First-principles data

monoclinic Lu$_{6}$N$_{3}$S$_{2}$O (C2/m) by PBEsol (remark: without LO-TO splitting) => ω$_{max}$(Γ) 484 cm-1
monoclinic ordered PbGe$_{0.25}$Sn$_{0.75}$ (Cm) by LDA (remark: without LO-TO splitting) => ω$_{max}$(Γ) 192 cm-1
tetragonal Ag$_{4}$Au (I4/m), under 10 GPa by EAM (force field) (remark: without LO-TO splitting) => ω$_{max}$(Γ) 189 cm-1
VRu3B (Pm-3m) by SevenNet-0 (machine-learned potential) (remark: without LO-TO splitting) => ω$_{max}$(Γ) 516 cm-1
hexagonal Ga$_{2}$RhSr$_{6}$ (P$\bar{6}$2m) by PBEsol (remark: without LO-TO splitting) => ω$_{max}$(Γ) 146 cm-1
PdCd (Pm-3m) by optB88-vdW (remark: without LO-TO splitting) => ω$_{max}$(Γ) 155 cm-1
monoclinic PtLi$_{2}$K$_{2}$O$_{4}$ (C2/m), uniaxially strained by +1% along [001] by HSE06 (remark: without LO-TO splitting) => ω$_{max}$(Γ) 709 cm-1
GaSBr (C2/m) by r²SCAN+D3(BJ) (remark: without LO-TO splitting) => ω$_{max}$(Γ) 363 cm-1
tetragonal CrV$_{7}$ (I4/mmm), (001) plane strained biaxially by +3% by PBEsol (remark: without LO-TO splitting) => ω$_{max}$(Γ) 287 cm-1
Li2HgBr4 (I-42m) by r²SCAN+D4 (remark: without LO-TO splitting) => ω$_{max}$(Γ) 327 cm-1
orthorhombic Al$_{2}$NiS$_{4}$ (Imma) by r2SCAN (remark: without LO-TO splitting) => ω$_{max}$(Γ) 440 cm-1
monoclinic antimony selenobromide (P2$_{1}$/m) by rVV10 (remark: without LO-TO splitting) => ω$_{max}$(Γ) 194 cm-1
tetragonal CuCsC$_{2}$ (P4$_{2}$/mmc), uniaxially strained by +0.75% along [110] by r2SCAN (remark: without LO-TO splitting) => ω$_{max}$(Γ) 1983 cm-1; vs experiment: unstrained CuCsC2 (P42/mmc): highest zone-centre phonon 1945 cm⁻¹ (powder, Raman)
TaHfWMo (P4mm) by HSE06 (remark: without LO-TO splitting) => ω$_{max}$(Γ) 208 cm-1
InGa4PAs4 (R3m), at 1 GPa by PET-OMat-S+D3(BJ) (machine-learned potential) (remark: without LO-TO splitting) => ω$_{max}$(Γ) 360 cm-1
cubic Ru$_{3}$Ge (Pm$\bar{3}$m) by SevenNet-l3i5 (machine-learned potential) (remark: without LO-TO splitting) => ω$_{max}$(Γ) 200 cm-1
monoclinic Al$_{2}$Ag$_{2}$Mg (C2/m), under 4.5 GPa by PET-OMat-S (machine-learned potential) (remark: without LO-TO splitting) => ω$_{max}$(Γ) 366 cm-1
orthorhombic Hf$_{2}$PbCaO$_{6}$ (Imm2), (100) plane strained biaxially by +2% by r2SCAN (remark: without LO-TO splitting) => ω$_{max}$(Γ) 784 cm-1
C4H12I4N2 (P-1), at 6 GPa by HSE06 (remark: without LO-TO splitting) => ω$_{max}$(Γ) 3287 cm-1
Fe3NiCo2 (Cmmm), on the lattice of Fe3PtCo2 by PET-OMat-S (machine-learned potential) (remark: without LO-TO splitting) => ω$_{max}$(Γ) 241 cm-1
orthorhombic Ti$_{4}$Sr$_{4}$O$_{11}$ (Amm2) by r²SCAN+U (remark: has imaginary modes; without LO-TO splitting) => ω$_{max}$(Γ) 736 cm-1
rhombohedral Sc$_{2}$Ba$_{9}$Si$_{6}$O$_{24}$ (R$\bar{3}$) by r2SCAN (remark: without LO-TO splitting) => ω$_{max}$(Γ) 1007 cm-1
rhombohedral Al$_{4}$GaAsSb$_{4}$ (R3m) by r2SCAN (remark: without LO-TO splitting) => ω$_{max}$(Γ) 359 cm-1
triclinic SrBrF$_{5}$ (P$\bar{1}$) by PBE0 (remark: without LO-TO splitting) => ω$_{max}$(Γ) 561 cm-1